First-principles data

As measured, HgSO4 (Pmn21) has a density of 6.47 g/cm³. Calculations on HgSO4 (mercury(II) sulfate) in C2/c with r2SCANh yield a calculated E_g^dir of 3.92 eV and a density of 6.21 g/cm³.

With PBEsol, we obtain for SrGa2Si in Cmcm a logarithmically averaged phonon energy ħω_log of 14.5 meV, a defect-free London length λ_L of 57 nm, a clean-limit coherence length of 2591 nm and a λ⟨ω²⟩ of 158 meV².

When C (P63/mmc) is measured, the volume is 8.82 Å³/atom (diffraction). With LDA, we obtain for graphite (carbon) in P63/mmc a mean atomic volume of 8.5 Å³ per atom.

With PBEsol, we obtain for Pd2In3 in P-3m1 a bulk modulus K of 108 GPa.

Measurements on LuRuB2 (Pnma) find a volume of 11.93 Å³/atom (diffraction). With r²SCAN, we obtain for LuRuB2 in Pnma a mean atomic volume of 11.9 Å³ per atom.

Calculations on SiB3N4 in P-3m1 with PBE yield a density of 2.01 g/cm³, an energy above the convex hull of competing phases of 144 meV atom⁻¹ and an energy of cohesion of 6.58 eV atom⁻¹.

Calculations on AgPaO3 in R-3c with r²SCAN yield a density of 8.67 g/cm³, an energy above the convex hull of competing phases of 10 meV atom⁻¹ and an energy of cohesion of 6.28 eV atom⁻¹.

Calculations on CaCo2Ni3 in P6/mmm with r²SCAN yield a heat of formation of 0.04 eV atom⁻¹.

Calculations on a 2D sheet of AlSe (aluminium monoselenide) in C2/m (2 layers) with MACE-MPA-0+D3(BJ) (machine-learned potential) yield an energy of cleavage of 0.29 J m-2.

With PET-OMAD-S (machine-learned potential), we obtain for antiperovskite Sc3InC in Pm-3m a polycrystalline longitudinal sound velocity of 6.586 km/s, an isotropic aggregate V_S of 4.108 km/s and a Θ_D (elastic) of 511.8 K.

With GW (G₀W₀@PBE), we obtain for hexagonal Li3P in P63/mmc (+1% biaxial strain in the (11-20) plane) a calculated E_gap of 1.45 eV.

With r²SCAN, we obtain for RuIr in P4/mmm a basal-plane ρλ of 3.896 10⁻¹⁶ Ω m² and a ρλ along the c-axis of 4.071 10⁻¹⁶ Ω m².